Calculated properties

According to LDA, 2H-Ag (under biaxial strain of -1% in the (11-20) plane) (remark: without LO-TO splitting) has a highest-frequency Γ mode without LO–TO splitting of 204 cm-1. At the optB88-vdW level, 1T-PtSe2 (space group P-3m1) (remark: without LO-TO splitting) shows a highest-frequency Γ mode without LO–TO splitting of 216 cm-1. At the vdW-DF2 level, AlRu2P (space group P4/mmm) (remark: without LO-TO splitting) shows a highest-frequency Γ mode without LO–TO splitting of 376 cm-1. At the PBEsol level, Pd4CaGe2 (space group P42/mnm) (remark: without LO-TO splitting) shows a highest-frequency Γ mode without LO–TO splitting of 235 cm-1. According to r2SCAN, SnS2 (space group Fd-3m) (remark: without LO-TO splitting) has a highest-frequency Γ mode without LO–TO splitting of 322 cm-1. In experiments on SnS2 (P-3m1), the highest zone-centre phonon is 339 cm⁻¹ (single crystal, room-temperature far-infrared reflectivity). According to PET-OMAD-S (machine-learned potential), LiPt2Y (space group I4/mmm) (remark: without LO-TO splitting) has a highest-frequency Γ mode without LO–TO splitting of 391 cm-1. According to r2SCAN, Ag3Ni5 (space group Cmmm) (remark: without LO-TO splitting) has a highest-frequency Γ mode without LO–TO splitting of 248 cm-1. According to PBEsol, Lu4S (space group R-3m) (remark: without LO-TO splitting) has a highest-frequency Γ mode without LO–TO splitting of 311 cm-1. At the r2SCAN level, MgCaSe2 (space group P4/mmm) (remark: without LO-TO splitting) shows a highest-frequency Γ mode without LO–TO splitting of 239 cm-1. At the HSE06 level, SnY2CaO6 (space group R3) (under biaxial strain of +3% in the (10-10) plane) (remark: without LO-TO splitting) shows a highest-frequency Γ mode without LO–TO splitting of 587 cm-1. According to MACE-MPA-0 (machine-learned potential), SnIn3Au2Ag10 (space group Pmmm) (remark: without LO-TO splitting) has a highest-frequency Γ mode without LO–TO splitting of 137 cm-1. At the Stillinger-Weber (force field) level, Cd5SSe3Te (space group R3m) (at 2 GPa) (remark: without LO-TO splitting) shows a highest-frequency Γ mode without LO–TO splitting of 362 cm-1.